First-principles data

strontia (SrO) (space group Pm-3m, No. 221) by HSE → theoretical bandgap 4.3 eV [expt.: SrO (rocksalt, Fm-3m): band gap 6.1 eV (powder, O K-edge XES and XAS)]
BiInSe3 (space group Cmc21, No. 36) by G0W0 with spin-orbit coupling → theoretical bandgap 1.4 eV [expt.: BiInSe3 (alloy, R-3m): band gap 0.85 eV (film, optical)]
beryllium sulphate (BeSO4) (space group Pc, No. 7) by DD-r²SCANH → theoretical bandgap 11.7 eV
Cl8I3Sb (space group P-1, No. 2) by HSE → theoretical bandgap 2.2 eV
β-diantimony tetroxide (space group C2/c, No. 15) by WC → theoretical bandgap 2.1 eV [expt.: SbO2 (Pna21): band gap 3.26 eV (powder, UV-vis absorption at room temperature)]
lithium hydride (LiH) (space group P63/mmc, No. 194) by HSE → theoretical bandgap 2.7 eV
zinc-blende boron arsenide, (001)-plane biaxial strain: +2.4%, cell clamped out of plane by PBE0@PBE → theoretical bandgap 2.1 eV [expt.: unstrained BAs (zincblende, F-43m): band gap 1.82 eV]
Br14Pb5Sr3Te (space group Pm, No. 6) by HSE06+D3 → theoretical bandgap 2.5 eV